[lab-measured] Rb2NaPdF6 (tetragonal distorted elpasolite, I4/mmm, 20 atoms per cell): conventional cell volume = 314 Å³
[lab-measured] Hf2TlC (MAX phase, P63/mmc, 8 atoms per cell): conventional cell volume = 140 Å³
[lab-measured] Rb2LiScCl6 (elpasolite (cubic K2NaAlF6 type), Fm-3m, Z = 4, powder X-ray diffraction): conventional cell volume = 1030 Å³
[lab-measured] Cd3As2 (tetragonal, I41/acd, 160 atoms per cell): conventional cell volume = 4030 Å³
[lab-measured] AuZn (B2, Pm-3m, Z = 1): conventional cell volume = 31 Å³
[lab-measured] CuH2SiO4 (R-3, hexagonal axes, Z = 18): conventional cell volume = 1470 Å³
[lab-measured] C3H3Cl (P-1, 42 atoms per cell, 118 K, diffraction): conventional cell volume = 462 Å³
[lab-measured] Au (Fm-3m, 4 atoms per cell, 293 K, diffraction): conventional cell volume = 68 Å³